Task: estimate the r2SCAN+rVV10 result for the (110) LiMgSbO4 surface (space group P4122).
Answer: surface energy 1.29 J/m²

Task: estimate the r2SCAN+rVV10 result for cesium cerium uranium selenide (Cs4Ce3USe8) (space group R-3m).
Answer: energy above hull 0.0 meV/atom, cohesive energy 4.66 eV/atom, density 5.43 g/cm³ and formation energy with spin-orbit coupling -1.914 eV/atom

Q: What does HSE06 hybrid DFT give for BaMnGe2Cl8 (space group P-1)?
A: The sizes of the largest moments within atomic spheres (Mn) is 4.45 μB.

Q: What does r2SCAN meta-GGA give for amorphous Fe84B10Co6 (remark: a learned potential made the glass)?
A: The density is 7.56 g/cm³.

Task: estimate the r2SCAN+rVV10 result for K2Sc2TeS6 (space group C2/m).
Answer: formation energy -1.49 eV per atom

Task: estimate the r2SCAN+rVV10 with HSE06 band edges result for trigonal SiO2(01-11) deposited on AlInP2(100) [zincblende (110)].
Answer: valence offset (film less substrate) -3.16 eV and conduction offset (film less substrate) 2.52 eV

Q: What does r2SCAN+rVV10 give for Na3PaGe2Te6 (space group C2/m)?
A: The calculated band gap is 1.06 eV.

Q: What does PET-OMat-S (machine-learned potential) give for tetragonal BaCoS2 (space group P4/nmm)?
A: The volume is 21.8 Å³ per atom.
In experiments on it, the volume is 23.32 Å³/atom (diffraction).

Task: estimate the r2SCAN meta-GGA result for yttrium tantalum oxide (Y3TaO7) (space group P-1).
Answer: calculated band gap 4.14 eV

Q: What does r2SCAN+rVV10 give for C32H22CuN8O4S4 (space group P1)?
A: The formation energy is 0.05 eV per atom.

Task: estimate the HSE06 hybrid DFT result for CuPt-ordered Ga2AsP.
Answer: electronic permittivity 9.75, refractive index 3.12, birefringence 0.000, reflectance below the gap 0.265 and electronic polarisability 15.3 Å³ per formula unit

Q: What does HSE06+D3 give for K2TeSe (space group Pnma)?
A: The magnetic moment is 0.00 μB per atom.

Task: estimate the r2SCAN meta-GGA result for lithium scandium oxide (LiScO2) (space group I41/amd) (temp. 300 K).
Answer: lattice thermal conductivity (a) 5.6 W/(m K), lattice thermal conductivity (b) 5.6 W/(m K) and lattice thermal conductivity (c) 5.7 W/(m K)

Q: What does r2SCAN meta-GGA give for Li4Sr3Si2N6 (space group C2/m) (at 600 K)?
A: The lattice thermal conductivity is 1.8 W/(m K), the isotopically pure lattice thermal conductivity is 1.9 W/(m K), the lattice thermal conductivity in 100 nm grains is 1.7 W/(m K), the lattice thermal diffusivity is 0.60 mm²/s, the isochoric heat capacity is 3.09 MJ/(m³ K) and the heat capacity weighted anharmonic linewidth percent of frequency is 5.6.

Task: estimate the PBE0-1/3 result for N at the O position in LuAlB2O6 (space group R-3) (1/24 substitution).
Answer: calculated gap between filled and empty levels 5.222 eV, net spin moment of the cell 1 μB and largest spin moment on one atom 0.497 μB

Q: What does HSE06 hybrid DFT give for conduction-band electrons in barium samarium copper sulfide (BaSmCuS3) (space group Cmcm)?
A: The Seebeck coefficient at 300 K (doping 1e+18 per cm³) is -423 μV/K, the Seebeck coefficient at 300 K (doping 1e+19 per cm³) is -231 μV/K and the Seebeck coefficient at 300 K (doping 1e+20 per cm³) is -79 μV/K.

Q: What does DD-r2SCANH give for beryllium mercury zinc telluride (BeHgZn2Te4) (space group I-4)?
A: The calculated smallest direct gap is 2.084 eV.

Task: estimate the RPA@r2SCAN result for Pb2STe (space group R-3m).
Answer: formation energy -0.56 eV per atom

Task: estimate the r2SCAN+rVV10 result for Sb4O5Cl2 (space group P21/c).
Answer: energy above hull 0.0 meV/atom, cohesive energy 3.95 eV/atom, density 4.98 g/cm³ and formation energy with spin-orbit coupling -1.391 eV/atom
Measurements on Sb4O5Cl2 (P21/c) find a density of 5.01 g/cm³ and a formation enthalpy of -350 kcal/mol.

Q: What does r2SCAN+rVV10 give for lithium uranium telluride (Li2UTe3) (space group C2/m)?
A: The formation energy is -1.07 eV per atom.

Task: estimate the r2SCAN meta-GGA result for a (001) slab of lanthanum cobalt germanide (LaCoGe) (space group P4/nmm).
Answer: surface energy 0.45 J/m²

Task: estimate the MACE-MPA-0 (machine-learned potential) result for In5P2As3 (space group Cm) (under 6 GPa pressure).
Answer: lowest optical phonon at the zone centre (negative if imaginary) 47.49 cm⁻¹

Q: What does HSE06 hybrid DFT give for Yb(IO3)3 (space group P21/c)?
A: The calculated band gap is 4.36 eV.

Q: What does DD-r2SCANH with spin-orbit coupling give for Lu3SbO7 (space group Cmcm)?
A: The excess of the least direct gap over the band gap by DD-r2SCANH is 0.27 eV.